First-principles data

Sr6ZrO8 (Fm-3m) | r2SCAN meta-GGA | equilibrium volume at 300 K: 17.62 Å³/atom | mass density at 300 K: 4.68 g/cc | bulk modulus K0 in the static approximation: 93 GPa | bulk modulus B at 0 K: 91 GPa | bulk modulus B at 300 K: 89 GPa | Cp(300 K): 328 J/(mol K)
BeP2 (C2/c) | r2SCAN meta-GGA | equilibrium volume at 300 K: 15.95 Å³/atom | mass density at 300 K: 2.46 g/cc | bulk modulus K0 in the static approximation: 95 GPa | bulk modulus B at 0 K: 92 GPa | bulk modulus B at 300 K: 91 GPa | Cp(300 K): 54.9 J/(mol K); vs experimental value: BeP2 (phase not stated): density = 2.49 g/cm³
BaSrTa2O7 (Immm) | r2SCAN meta-GGA | equilibrium volume at 300 K: 14.60 Å³/atom | mass density at 300 K: 7.23 g/cc | bulk modulus K0 in the static approximation: 122 GPa | bulk modulus B at 0 K: 118 GPa | bulk modulus B at 300 K: 115 GPa | Cp(300 K): 222 J/(mol K); vs experimental value: volume = 14.35 Å³/atom (diffraction)
MnAl6 (Cmcm) | r2SCAN meta-GGA | equilibrium volume at 300 K: 15.46 Å³/atom | mass density at 300 K: 3.33 g/cc | bulk modulus K0 in the static approximation: 90 GPa | bulk modulus B at 0 K: 88 GPa | bulk modulus B at 300 K: 85 GPa | Cp(300 K): 159.6 J/(mol K); vs experimental value: density = 3.307 g/cm³ (X-ray)